DFT results

We ran r²SCAN+U on rhombohedral Ni$_{2}$BaF$_{7}$ (space group R$\bar{3}$m, #166) and found that its crystal density is 4.67 g/cc and its decomposition energy ΔE$_{d}$ (compound minus competing phases) is 52 meV atom⁻¹.

We ran PBE+D3(BJ) on a two-dimensional crystal of trigonal ZnI$_{2}$O$_{6}$ (space group P3, #143) (layer count 2) and found that its cleavage energy E$_{cl}$ is 0.90 J/m2.

When tetragonal ordered Ga$_{0.5}$Al$_{0.5}$N (space group P4/mmm, #123) (-2% strain applied along the [001] axis) is calculated with DFT-r2SCAN, the lowest Γ-point phonon frequency excluding acoustic modes (imaginary reported as negative) is 227.6 cm-1.

When hexagonal close-packed Sn is calculated with GFN1-xTB (tight binding), the average volume per atom is 20.1 Å³/atom. Experimentally, Sn (I41/amd) has a volume of 27.06 Å³/atom (298 K, diffraction).

When LiWO3 (space group Pm-3m) is calculated with PBE+U (remark: doubtful), the density of states N(E) averaged over approximately E$_{F}$ ± 0.2 eV is 0.202 states/eV per atom.

When monoclinic Tl$_{15}$Na$_{4}$Te$_{20}$ (space group C2, #5) is calculated with r²SCAN+rVV10, the crystal density is 7.45 g/cc, the decomposition energy ΔE$_{d}$ (compound minus competing phases) is 69 meV atom⁻¹, the atomisation energy per atom is 2.64 eV/atom and the DOS at E$_{F}$ is 0.31 per eV per atom.

We ran HSE06, on the structure from r²SCAN, of the electrons alone, at long wavelengths on orthorhombic Pa$_{2}$CaN$_{4}$ (space group Pnma, #62) and found that its n (HSE06) is 2.726 and its HSE06 birefringence is 0.161.

We ran DFT-r2SCAN on orthorhombic CuGePS (space group Pca2$_{1}$, #29) and found that its crystal density is 4.42 g/cc and its atomisation energy per atom is 3.81 eV/atom.

When rock-salt SnSb is calculated with SCAN, the calculated band gap is 0.00 eV. When SnSb (phase not stated) is measured, the band gap is 0 eV (a metal, no gap).

When LaPd2Be (space group Cmcm) is calculated with DFT-r2SCAN, the crystal density is 8.24 g/cc, the atomisation energy per atom is 4.63 eV/atom and the DOS at E$_{F}$ is 0.47 per eV per atom.

We ran HSE06@PBE on rhombohedral HfLi$_{8}$O$_{6}$ (space group R$\bar{3}$, #148) (+3% strain applied along the [0001] axis) and found that its calculated band gap is 7.01 eV.

We ran DFT-r2SCAN on monoclinic ordered Cs$_{0.75}$K$_{0.25}$O (space group Pm, #6) and found that its average volume per atom is 25.5 Å³/atom.

We ran DFT (LDA) on TaNbC (space group P3m1) (1 + 1 superlattice) and found that its E$_{form}$ is -0.59 eV/atom.

We ran HSE06@PBE on tetragonal B$_{2}$AsSb (space group P$\bar{4}$m2, #115) ((001) biaxial strain, ε$_{∥}$ = +3.6%, ε$_{⊥}$ = 0) and found that its calculated direct band gap is 1.171 eV.

We ran DFT-r2SCAN on MgSiF6 (space group P312) and found that its crystal density is 3.26 g/cc, its decomposition energy ΔE$_{d}$ (compound minus competing phases) is 16 meV atom⁻¹ and its atomisation energy per atom is 5.05 eV/atom.

When triclinic MnSb$_{2}$F$_{12}$ (space group P$\bar{1}$, #2) is calculated with DFT-PBE, the net magnetic moment μ is 0.00 μB per atom.

We ran HSE06@PBE on rutile SnO2 (space group P42/mnm) (-4.5% biaxial strain in the (001) plane) and found that its calculated band gap is 3.20 eV. As measured, unstrained SnO2 (P42/mnm) has a band gap of 3.5 eV (approximate).

We ran DFT (LDA) on AlB2-type NbB$_{2}$ (under an applied pressure of 2 GPa) and found that its density of states N(E) averaged over approximately E$_{F}$ ± 0.2 eV is 0.324 states/eV per atom and its average Fermi velocity is 8.551 10⁵ m/s.

We ran r²SCAN+rVV10 on tetragonal HgNaCl$_{3}$ (space group I$\bar{4}$m2, #119) and found that its calculated band gap is 2.28 eV.

When scheelite-type V$_{2}$ThPbO$_{8}$ (space group I$\bar{4}$, #82) is calculated with DFT-r2SCAN, the effective mass of electrons is 3.57 m0.

We ran PBE+D3(BJ) on a two-dimensional crystal of trigonal MoZrTeO$_{8}$ (space group P3m1, #156) (1-layer-thick film) and found that its cleavage energy E$_{cl}$ is 0.49 J/m2.

We ran MACE-MPA-0 (machine-learned potential) on SnSiGe2 (space group R-3m) (+0.75% biaxial strain in the (0001) plane) and found that its elastic strain energy is 0.927 meV atom⁻¹ and its mean in-plane stress σ$_{∥}$ (positive = tensile) is 0.776 GPa.

We ran DFT-r2SCAN on KNaPdAs2 (space group Cmcm) and found that its crystal density is 4.30 g/cc, its decomposition energy ΔE$_{d}$ (compound minus competing phases) is -22 meV atom⁻¹ and its atomisation energy per atom is 2.96 eV/atom.

When trigonal ZnPb$_{2}$Te$_{3}$ (space group P$\bar{3}$m1, #164) is calculated with DFT (LDA), the density of states N(E) averaged over approximately E$_{F}$ ± 0.2 eV is 0.113 states/eV per atom.

We ran DFT-r2SCAN on hexagonal GaNi$_{2}$U (space group P6$_{3}$/mmc, #194) and found that its net magnetic moment μ is 0.00 μB per atom.

When YPt2 (space group Fd-3m) is calculated with DFT-PBEsol, the average volume per atom is 18.3 Å³/atom. Experimentally, YPt2 (Fd-3m) has a volume of 18.34 Å³/atom (diffraction).

When ZnTe, doped with 10^19.8 cm⁻³ P, grown at 1000 °C with anion share 0.4 and 10^0 bar of hydrogen is calculated with VASP (PBEsol with hybrid band edges), the log₁₀(p/cm⁻³) is 19.77, the acceptor level above the valence band maximum is 0.0447 eV, the log₁₀ of the charge carried by compensating defects in e per cm³ is 18.52 and the solute supersaturation Δμ is 0.289 eV.

When monoclinic Hf$_{2}$BaS$_{4}$ (space group P2/m, #10) is calculated with DFT-r2SCAN, the E$_{form}$ is -1.93 eV/atom.

When rhombohedral Ba$_{2}$NH (space group R$\bar{3}$m, #166) (biaxially strained by +0.5% in the (0001) plane) is calculated with DFT-PBEsol, the B$_{0}$ is 36 GPa.

When hexagonal TaC (space group P$\bar{6}$2m, #189) is calculated with DFT-PBEsol, the E$_{form}$ is -0.15 eV/atom. Experimentally, TaC (Fm-3m) has a formation enthalpy of -144.1 kJ/mol (298 K).

When layered perovskite Ti$_{3}$Eu$_{2}$Na$_{2}$O$_{10}$ is calculated with DFT-r2SCAN, the average volume per atom is 12.1 Å³/atom.

When Ca2AcCu3O6 (space group C2/m) is calculated with r²SCAN+rVV10, from the optical spectrum, the conduction-electron plasma energy is 3.76 eV.